{"formula": "TaIn", "sg": "P2_13, #198", "xc": "TM", "cell volume per atom [Å^3/atom]": 20}
{"formula": "Zr4PdAg", "sg": "P4/mmm, #123", "xc": "HSE06 hybrid DFT", "cell volume per atom [Å^3/atom]": 21}
{"formula": "Ca4Mn3SbO12", "sg": "P-1", "xc": "r2SCAN+U", "cell volume per atom [Å^3/atom]": 11}
{"formula": "Ta2CB", "sg": "P-3m1", "xc": "r2SCAN meta-GGA", "cell volume per atom [Å^3/atom]": 12}
{"formula": "Cu2CoBr4", "sg": "I-42m, #121", "xc": "r2SCAN+U+rVV10", "cell volume per atom [Å^3/atom]": 24}
{"formula": "Co4Ni3Cu", "sg": "P2/m", "case": "+2% uniaxial strain along [010]", "xc": "SevenNet-l3i5 (machine-learned potential)", "cell volume per atom [Å^3/atom]": 11}
{"formula": "InSb3STe5", "sg": "Cm, #8", "xc": "rVV10", "cell volume per atom [Å^3/atom]": 32}
{"formula": "orthorhombic disilver chromate", "expt.": "volume 13.99 Å³/atom (diffraction)", "xc": "DFT (PBE)", "cell volume per atom [Å^3/atom]": 15}
{"formula": "CsCuO2", "sg": "Cmcm, #63", "expt.": "volume 21.59 Å³/atom (diffraction)", "xc": "r2SCAN+U", "cell volume per atom [Å^3/atom]": 22}
{"formula": "LaCo2SiC", "sg": "Cmcm", "xc": "r2SCAN meta-GGA", "cell volume per atom [Å^3/atom]": 14}
{"formula": "KRbTiBrCl5", "sg": "Imm2, #44", "xc": "SOGGA", "cell volume per atom [Å^3/atom]": 27}
{"formula": "Ba2Sr2Bi2S", "sg": "I4/mmm, #139", "xc": "HSE06 hybrid DFT", "cell volume per atom [Å^3/atom]": 40}
{"formula": "NaAgTe", "sg": "Pnma, #62", "xc": "r2SCAN+rVV10", "cell volume per atom [Å^3/atom]": 25}
{"formula": "K2CoSe2", "sg": "Ibam, #72", "xc": "r2SCAN+rVV10", "cell volume per atom [Å^3/atom]": 28}
{"formula": "Nb4Te4SeS", "sg": "P2/m, #10", "case": "2 + 2 superlattice", "xc": "r2SCAN meta-GGA", "cell volume per atom [Å^3/atom]": 23}
{"formula": "TaNi8", "sg": "I4/mmm, #139", "xc": "r2SCAN meta-GGA", "cell volume per atom [Å^3/atom]": 11}